DFT results

According to GGA-PBEsol, RuO2 (space group P42/mnm) has a directionally averaged bare plasma frequency of 3.632 eV, a ħω_p,ab of 3.606 eV, a c-axis Drude plasma frequency of 3.683 eV, a direction-averaged resistivity scaling figure of merit (ρ_0λ) of 11.72 10⁻¹⁶ Ω m², a resistivity–mean free path product in the basal plane of 12.14 10⁻¹⁶ Ω m² and a product of resistivity and electron mean free path along the c direction of 10.96 10⁻¹⁶ Ω m². Experiment gives it a plasma energy of 5.22 eV (Drude term of Drude-Lorentz fit, bulk) and a plasma energy of 3.16 eV (in the basal plane, for light polarised along a, at 10 K and at room temperature, from optical reflectivity, on a single crystal).